According to lab measurements, InP (zincblende, F-43m, Z = 4, 300 K) has a volume of the unit cell of 202.2 Å³.
In the laboratory, K11LiMn4O16 (I-42m, Z = 2, diffraction) shows a volume of the unit cell of 1085 Å³.
In the laboratory, Na2MgCrF7 (Imma, 44 atoms per cell, powder) shows a volume of the unit cell of 539 Å³.
According to lab measurements, C6H13InO3 (P1, Z = 2, 100 K, diffraction) has a volume of the unit cell of 471.4 Å³.
According to lab measurements, Ho (A3, P63/mmc, 2 atoms per cell) has a volume of the unit cell of 62.18 Å³.
In the laboratory, C16H12N2NiO8S4 (P-1, Z = 1, 173 K, diffraction) shows a volume of the unit cell of 492.2 Å³.
In the laboratory, CaHBr (PbFCl type, P4/nmm, Z = 2) shows a volume of the unit cell of 116.5 Å³.
In the laboratory, ZnRh2O4 (cubic spinel, Fd-3m, Z = 8, 300 K, powder X-ray diffraction) shows a volume of the unit cell of 615.3 Å³.
In the laboratory, MgCuSn (F-43m, 12 atoms per cell, diffraction) shows a volume of the unit cell of 241.1 Å³.
In the laboratory, Cu2P2C12O7 (Pbcn, 92 atoms per cell, diffraction) shows a volume of the unit cell of 1259 Å³.
In the laboratory, LiAu3 (Pm-3m, Z = 1, diffraction) shows a volume of the unit cell of 62.71 Å³.
According to lab measurements, C16H12NiO12 (P-1, 41 atoms per cell, 298 K, diffraction) has a volume of the unit cell of 390.3 Å³.
According to lab measurements, ZnSb2O6 (P42/mnm, Z = 2, diffraction) has a volume of the unit cell of 200.7 Å³.
According to lab measurements, Ti3AlC2 (P63/mmc, Z = 2) has a volume of the unit cell of 152.6 Å³.
In the laboratory, Sm (rhombohedral, R-3m, hexagonal axes, 9 atoms per cell) shows a volume of the unit cell of 296.1 Å³.
In the laboratory, NbOBr3 (P-421m, Z = 4, X-ray diffraction) shows a volume of the unit cell of 535.2 Å³.
In the laboratory, H3C3N (Pbca, Z = 16, 293 K, diffraction) shows a volume of the unit cell of 1162 Å³.
In the laboratory, Mg2Au (Pnma, Z = 4, diffraction) shows a volume of the unit cell of 228.2 Å³.
In the laboratory, Ba6Zn7F26 (C2/m, 78 atoms per cell, diffraction) shows a volume of the unit cell of 1105 Å³.
In the laboratory, FeH12N3F6 (P212121, Z = 4, diffraction) shows a volume of the unit cell of 756.2 Å³.
In the laboratory, Lu2Si2O7 (C2/m, 22 atoms per cell, 293 K, diffraction) shows a volume of the unit cell of 275.3 Å³.
According to lab measurements, TaP (body-centred tetragonal, non-centrosymmetric, I41md, Z = 4, single crystal, 300 K, x-ray diffraction) has a volume of the unit cell of 125 Å³.
In the laboratory, Eu5In2Sb6 (orthorhombic Ca5Ga2As6-type, Pbam, 26 atoms per cell, 300 K, powder XRD) shows a volume of the unit cell of 846.5 Å³.
In the laboratory, Cs3Hg20 (Pm-3n, 46 atoms per cell, diffraction) shows a volume of the unit cell of 1300 Å³.